trigonal SrNbTeO<sub>6</sub> (P-31c)
functional: r2SCAN
mean atomic volume: 15 A^3/atom

cubic IrPdZnGa (F-43m)
functional: MACE-MPA-0 (machine-learned potential)
mean atomic volume: 14 A^3/atom

L12 HfPt<sub>3</sub>
functional: MS-PBEl
mean atomic volume: 16 A^3/atom
expt.: HfPt3 (P63/mmc): volume 15.83 Å³/atom (diffraction)

cubic CrFeRuSi (F-43m)
functional: r2SCAN
mean atomic volume: 12 A^3/atom

rhombohedral ordered Sn<sub>0.75</sub>Si<sub>0.25</sub>O<sub>2</sub> (R-3)
functional: r2SCAN
mean atomic volume: 10 A^3/atom

trigonal CoFeV<sub>5</sub>N<sub>7</sub> (P3m1)
functional: r2SCAN
mean atomic volume: 8 A^3/atom

Li2HgBr4 (Ama2)
functional: r2SCAN
mean atomic volume: 29 A^3/atom

tetragonal Al<sub>2</sub>PN (I-42d)
functional: r2SCAN
mean atomic volume: 15 A^3/atom